With r²SCAN+rVV10, we obtain for AuHg3As2Cl (R-3m, #166) a volume of 25.7 Å³/atom.
Calculations on cubic UNi2Sn with DFT (r2SCAN) yield a net magnetic moment of 0.00 μB/atom.
Calculations on BaAl2Se4 (I422, #97) with HSEsol yield a calculated band gap of 4.09 eV.
With AM05, we obtain for TaNbN2 (P-6m2) a formation energy of -1.26 eV/atom.
Calculations on (NO2)NO2Cl2F4 (Pm, #6) with r²SCAN+D4 yield a calculated band gap of 3.09 eV.
Calculations on Al3NP2 (P3m1, #156) (-1.6% biaxial strain in the (11-20) plane) with DFT (PBEsol) yield a lowest optical phonon at the zone centre (negative if imaginary) of 80.35 cm⁻¹.
Calculations on CrB-type TiB (pH: 7) with a Pourbaix diagram (r²SCAN, with tabulated energies of ions and oxides) yield a driving force to decompose in water at pH 7 and 1.23 V of 7.08 eV per atom, a share of its atoms other than O and H that dissolve or leave as gas at pH 7 and 1.23 V of 50 % and a volume of the solids with oxygen that it turns into at pH 7 and 1.23 V, over its own of 1.5.
With DFT (PBEsol), we obtain for In2AlP2Sb (I-4m2, #119) a volume of 26.2 Å³/atom.
With DFT (r2SCAN), we obtain for PbF4 (I4/mmm, #139) a volume of 14.7 Å³/atom. Experiment gives PbF4 (I4/mmm) a volume of 14.48 Å³/atom (diffraction).
Calculations on hexagonal ZnS (-3% uniaxial strain along [0001], other dimensions held) with DFT (r2SCAN) yield a hole mass (harmonic mean over directions) of 0.454 m_e. Experiment gives unstrained ZnS (P63mc) a hole mass of 1.4 m_e (along c, top).
Calculations on ilmenite-type MgGeO3 (R-3, #148) with GLLB-SC yield a hole mass (harmonic mean over directions) of 2.142 m_e.
Calculations on Th2Si(P2O7)3 (P63/m, #176) with DFT (r2SCAN) yield a net magnetic moment of 0.00 μB/atom.
Calculations on TlPbCuO2 (P-1, #2) with hybrid DFT (HSE06) yield a calculated band gap of 0.97 eV.
Calculations on HgVCl4 (Imma, #74) with PBE+U yield a density of 3.98 g/cm³.
With DFT (PBEsol), we obtain for ordered Ta0.25Nb0.75C (Pmmm, #47) (+3% uniaxial strain along [001], other dimensions held) a calculated band gap of 0.00 eV.
Calculations on CsFe2F7 (Cmcm) with r²SCAN+U yield a volume of 16.4 Å³/atom.
Calculations on SiP (F-43m) with DFT (r2SCAN) yield a highest vibration at Γ, without the longitudinal shift of 400 cm⁻¹, a lowest optical vibration of 400 cm⁻¹ and a root-mean-square frequency of the vibrations of 283 cm⁻¹. As measured, SiP (Cmc21) has a highest zone-centre phonon of 554 cm⁻¹ (polarised Raman).
With isotropic Eliashberg theory in PBEsol, we obtain for LiPtZnAl (F-43m, #216) a superconducting temperature by isotropic Eliashberg theory of 0.1 K.
With DFT (r2SCAN), we obtain for CoP2 (P21/c, #14) (remark: without LO-TO splitting) a highest zone-center phonon frequency of 495 cm-1.
Calculations on CuSb2 (Pa-3) with DFT (r2SCAN) yield a mean absorption of a small sphere in water from 700 to 1350 nm of 2.4 μm² per μm³ and a mean absorption of a small sphere in water from 400 to 700 nm of 9.4 μm² per μm³.
With r²SCAN+rVV10, we obtain for Li2HgCl4 (I-42m, #121) a lowest optical vibration at Γ of 54 cm⁻¹, a highest vibration at Γ, with the longitudinal shift of 429 cm⁻¹ and a mean frequency of the polar vibrations of 82 cm⁻¹.
Calculations on Ca2Bi5Sb (P4/mmm) with DFT (r2SCAN) yield a share of sunlight that a flat surface absorbs of 23 %, a plasmonic quality −ε1/ε2 at 532 nm of 1.08, a reflectance at 532 nm of 73 %, a transmittance of daylight through a film 10 nm thick of 22 %, a contrast of the reflectance between polarisations at 532 nm of 5 points and a ratio of the second-greatest to the greatest of the three principal plasma energies of 0.94.
Calculations on Y2TcH5 (I4mm, #107) with DFT (r2SCAN) yield a formation energy of -0.62 eV/atom.
Calculations on SrCa2N2 (C2/m, #12) with DFT (r2SCAN) yield a volume of 18.8 Å³/atom.
With r²SCAN with spin-orbit coupling, by independent particles and with the shift to HSE06's gap, where absorption reaches 1 per μm, we obtain for Sb4O5 (Imm2, #44) (gap: HSE06, wavelength: 589, thickness: 500) (remark: by direct transitions alone, 0.09 eV above the indirect gap) a photon energy at which absorption reaches 1 per μm with spin-orbit coupling of 3.11 eV.
With DFT (PBEsol), we obtain for Rh2TaSn (I4/mmm) a resistivity at 300 K of a square wire 8 nm wide of 71.2 μΩ cm.
Calculations on ordered Zn0.5Hg0.5Se (P3m1, #156) with PBE+D3(BJ) yield a volume of 26.2 Å³/atom.
Calculations on perovskite KMgH3 with rev-vdW-DF2 yield a density of 1.73 g/cm³ and an energy above competing phases of -17 meV/atom.
With r²SCAN+rVV10, we obtain for CsAgH2 (R-3m, #166) a formation energy of -0.04 eV/atom.
Calculations on CsAgSc2S4 (R-3m, #166) with r²SCAN+rVV10 yield a density of 4.29 g/cm³, an energy above competing phases of 53 meV/atom and a cohesive energy of 4.79 eV/atom.
With r²SCAN+rVV10, we obtain for Ba2SrI3Br3 (P-6, #174) a density of 5.10 g/cm³ and a cohesive energy of 3.99 eV/atom.
Calculations on GaVO4 (Cmcm, #63) with DFT (r2SCAN) yield a mass of the holes' large polaron of 3.364 mₑ, a Fröhlich coupling α of the holes of 2.85, a binding of the holes' large polaron of 214.9 meV, a mean energy of the longitudinal polar phonons of 73 meV, an electronic permittivity behind the polarons of 4.14 and a static permittivity behind the polarons of 10.4.